According to PBEsol+DMFT at 600 K, TlBaLaCuO₅ (P4/nmm) (double counting: following, kelvin: 600) has a DMFT magnetic-ion character of the band-edge states (lesser of the two edge values, 0 if there is no gap or a broad band defines it) of 0.0 %. According to Tersoff (force field), SiGe (P3̄m1) (+1.2% uniaxial strain along [0001]) has a V/N of 21.4 A^3/atom. At the r2SCAN+rVV10 level, PbI2 (Pa-3) shows a crystal density of 6.20 g/cm3, a signed distance to the hull of all other phases (positive above) of 44 meV/atom and an E_coh of 2.69 eV per atom. As measured, PbI2 (P-3m1) has a cohesive energy of 2.019 eV per atom. As measured, PbI2 (hexagonal, layered, P-3m1) has a density of 6.2 g/cm³. At the GGA-PBE level, Sc₃BBi (Pm3̄m) shows a magnetic moment per atom of 0.00 μB/atom. At the GW (G0W0@PBE) level, rhombohedral GeSe (remark: doubtful: the step to a band edge, which was taken from another method's bands, may not hold here) shows a calculated E_gap of 0.25 eV. As measured, GeSe (Pnma) has a band gap of 1.0 eV (single crystal, optical absorption). According to r²SCAN, K₂BaPt₃P₃ (P6̄m2) has a V/N of 24.0 A^3/atom. At the r2SCAN+rVV10 level, SiBPF₁₀ (Cm) shows a crystal density of 2.25 g/cm3 and an E_coh of 4.80 eV per atom. At the PBE0 level, NaH₂P₃O₆F₆ (C2/c) shows a calculated minimum direct band gap of 8.40 eV and a crystal density of 1.59 g/cm3. At the PET-OMAD-S (machine-learned potential) level, InGa3P4 (P-4m2) shows a Voigt–Reuss–Hill shear modulus of 38.36 GPa, a polycrystalline Young's modulus (Hill) of 98.15 GPa, an elastic modulus C11 of 133.4 GPa, an elastic modulus C12 of 30.98 GPa, an elastic modulus C13 of 57.11 GPa and an elastic modulus C33 of 109.5 GPa. At the DFT-LDA level, Zr₂CN (P4/mmm) shows an average DOS within approximately ±0.4 eV of the Fermi level of 0.252 states/eV per atom and a ΔE_mix vs. Fm3̄m ZrC and Fm3̄m ZrN of -43.13 meV/atom. At the r²SCAN level, BaZnSn₃ (I4mm) shows a width of the energy window where the principal components of Re ε differ in sign of 0.63 eV, a CIELAB chroma of 3, a L* colour parameter of 81, a redness (a*) of -3, a color coordinate b* of -1 and a lowest plasma energy Ep over electric-field directions of 2.10 eV. At the DFT-LDA level, NaYSe₂ (R3̄m) shows a V/N of 24.0 A^3/atom.